Computed values

Q: What does r²SCAN give for Co4RhSc5 in P4/mmm, tetragonal?
A: The normalized volume derivative of the magnetic moment, (V/M)(dM/dV) is 2.01 and the modulus of hydrostatic compression is 109 GPa.

Task: estimate the r²SCAN result for Al4La2Pt3Rh in P-4m2, tetragonal.
Answer: electron occupation of the 5d subshell per platinum atom 9.0, DOS-weighted average of E − EF over occupied Pt 5d states -3.92 eV, electron occupation of the 3p subshell per aluminum atom 2.1 and DOS-weighted average of E − EF over occupied Al 3p states -3.22 eV

Q: What does r²SCAN give for ScTi in Pbcm, orthorhombic?
A: The ΔHf is 0.05 eV per atom.

Q: What does r²SCAN give for AuIrRhZn3Zr3 in P-6, hexagonal?
A: The ΔHf is -0.68 eV per atom.

Q: What does r²SCAN give for Al3PtTi2 in R-3m, rhombohedral?
A: The lowest ω_opt(Γ) (< 0 if imaginary) is 96.70 cm-1.

Q: What does GGA-PBEsol give for Cs2Cd2SPo2 in C2/m?
A: The cell volume per atom is 38.0 A^3/atom.

Q: What does HSE give for MnO11P4 in P21/c, monoclinic?
A: The maximum absolute site-projected moment within Mn spheres is 4.29 μ_B.

Q: What does r²SCAN give for a Sn_Ga-V_Ga pair in GaInO4Zn in P2/m, monoclinic (chemically ordered alloy) (remark: the host may rearrange around Sn_Ga–v_Ga(+1))?
A: The (+/2−) charge transition level above the VBM is 0.31 eV.

Task: estimate the r²SCAN result for BaIn2Pt2 in I4/mmm, tetragonal.
Answer: K0 84 GPa

Task: estimate the r²SCAN result for Ca3N6YZr2 in C2/m, monoclinic.
Answer: σ_abs/V for a small spherical nanoparticle in water at λ = 400–700 nm 12 μm²/μm³ and σ_abs/V for a small spherical nanoparticle in water at λ = 700–1350 nm 11 μm²/μm³

Q: What does r²SCAN+SOC give for B4GeO9Rb2 in P21, monoclinic?
A: The r2SCAN band gap with spin-orbit coupling is 4.89 eV.

Task: estimate the GGA-PBEsol result for ScZrRuIr in F-43m (remark: doubtful).
Answer: average electron speed at the Fermi level 3.574 10⁵ m/s

Q: What does GGA-PBEsol give for a Pd_i× center in CdLaPd in P31m, trigonal (27-atom cell, chemical potentials of the pure elements)?
A: The E_form is 0.78 eV.

Q: What does r²SCAN give for the (101) surface of B19 VPt in Pmma (ending in V over Pt)?
A: The out-of-plane displacement of outer vanadium atoms (positive away from the slab centre) is -0.18 Å.

Q: What does r²SCAN give for Pr3Pt4 in R-3, rhombohedral?
A: The nearest-neighbour Pt–Pt distance is 2.91 Å and the shortest Pr–Pt distance is 2.93 Å.

Q: What does r²SCAN give for V3Rh2 in I4/mmm?
A: The bare Drude plasma energy is 4.32 eV, the lowest principal unscreened plasma frequency is 3.23 eV, the energy of the lowest-lying plasmon is 11.41 eV, the LSPR quality factor −ε′/ε″ (λ = 633 nm) is 0.13, the solar-weighted absorptance of an optically thick sample is 34 % and the visible light transmittance of a 10 nm film is 12 %.

Q: What does r²SCAN+SOC give for hole-type charge carriers in AlCuSe4Zn2 in I-42m, tetragonal?
A: The maximum PF/τ at room temperature is 14 ×10¹⁰ W/(m K² s), the maximum PF/τ at 600 K is 38 ×10¹⁰ W/(m K² s) and the maximum PF/τ at 900 K is 51 ×10¹⁰ W/(m K² s).

Q: What does HSE give for CuZnScSe3 in Cm?
A: The calculated smallest direct gap is 1.961 eV.

Q: What does r²SCAN give for the FeNi6(10-11) surface in R-3, rhombohedral (t_film = 8.2 Å)?
A: The calculated energy gap is 0.00 eV.

Task: estimate the r²SCAN result for the Pu2C3-type C3Y2(100) surface (terminated by half a plane of C, with Y2C beneath).
Answer: surface energy σ 1.31 J m-2

Q: What does r²SCAN give for Si3Ti3V2 in P63/mcm, hexagonal?
A: The Ti 3d PDOS at EF (states/eV/Ti atom) is 0.66, the V 3d PDOS at EF (states/eV/V atom) is 0.60 and the Si 3p PDOS at EF (states/eV/Si atom) is 0.045.

Q: What does r²SCAN give for Li7CrN4 in P42/nmc?
A: The Vzz at the Cr nucleus is -6.91 ×10²¹ V/m², the quadrupole asymmetry parameter for chromium is 0.00, the Cr quadrupolar coupling magnitude is 25.1 MHz, the highest nuclear quadrupole resonance frequency of chromium is 12.5 MHz, the Vzz at the N nucleus is -0.98 ×10²¹ V/m² and the quadrupole asymmetry parameter for nitrogen is 0.09.

Q: What does r²SCAN give for EuCuSeF in P4/nmm?
A: The heat capacity per unit mass at constant volume and 298 K is 0.302 kJ/(kg K).

Task: estimate the r²SCAN result for Ge4LiOs in I4/mcm, tetragonal.
Answer: net spin moment 0.00 Bohr magnetons per atom

Q: What does r²SCAN give for NiPdPtAl in Pmmm?
A: The ΔHf is -0.62 eV per atom.

Q: What does r²SCAN+SOC give for hole-type charge carriers in HfMgO3 in R-3, rhombohedral?
A: The maximum PF/τ at room temperature is 32 ×10¹⁰ W/(m K² s), the maximum PF/τ at 600 K is 30 ×10¹⁰ W/(m K² s) and the maximum PF/τ at 900 K is 27 ×10¹⁰ W/(m K² s).

Q: What does r²SCAN give for a V_F× center in CsF6Ni2 in I41/amd, tetragonal (36-atom cell, chemical potentials of the pure elements)?
A: The E_form is 2.77 eV.

Task: estimate the HSE06+SOC result for ZnWN2 in P63/mmc.
Answer: undoped conductivity σ along lattice vector a divided by scattering time τ at 600 K 0.00073 ×10¹⁸ per Ω m s, undoped conductivity σ along lattice vector a divided by scattering time τ at 900 K 0.028 ×10¹⁸ per Ω m s, c-axis electrical conductivity per relaxation time σ/τ of the undoped material at 600 K 0.00085 ×10¹⁸ per Ω m s and c-axis electrical conductivity per relaxation time σ/τ of the undoped material at 900 K 0.033 ×10¹⁸ per Ω m s

Task: estimate the r²SCAN+SOC result for n-type carriers in GaInSe4Zn in I-4, tetragonal.
Answer: Seebeck coefficient α for a doping density of 1e+18/cm³ at 900 K -406 μV/K, Seebeck coefficient α for a doping density of 1e+19/cm³ at 900 K -218 μV/K and Seebeck coefficient α for a doping density of 1e+20/cm³ at 900 K -85 μV/K

Task: estimate the RPBE result for rutile F2Mn.
Answer: G (polycrystalline average) 26.3 GPa, polycrystalline Young's modulus E 70.3 GPa, isotropic Poisson's ratio 0.338, C11 84.8 GPa, C12 60.4 GPa and C13 58.8 GPa
In the lab, it shows a shear modulus of 31.65 GPa (rutile, 300 K, Hill average of single-crystal constants, pulse ultrasonic), a Poisson's ratio of 0.349 (rutile, 293 K, Hill average of single-crystal constants, pulse ultrasonic), a C11 of 100.2 GPa (rutile, single crystal, resonance frequency), a C12 of 81.6 GPa (rutile, single crystal, ultrasonic light diffraction) and a C13 of 70.9 GPa (295 K, average of earlier room-temperature measurements).

Q: What does r²SCAN+rVV10 give for CsRbSiSe2S in C2/m?
A: The S quadrupolar coupling magnitude is 20.6 MHz and the highest nuclear quadrupole resonance frequency of sulfur is 10.8 MHz.

Task: estimate the r²SCAN+rVV10 result for PbPdS2Te in C2/m, monoclinic.
Answer: average electron effective mass 0.62 m0